Calculations on Sc2V2AsP3O16 (Cm) (ferromagnetic order) with PBEsol yield a largest local magnetic moment (spin contribution) of 1.421 μ_B. With HSE06, we obtain for chromium orthophosphate (Cmcm) (pressurized to 15 GPa) a largest local magnetic moment (spin contribution) of 2.855 μ_B. Measurements on CrPO4 (Cmcm) find an ordered moment of 2.55 μB (for Cr, give or take 0.1, at 5 K, by neutron diffraction, on a powder). Calculations on Mn2CoAl (F-43m) ((110) biaxial strain, ε = +1.5%) with SCAN yield a largest local magnetic moment (spin contribution) of 3.613 μ_B.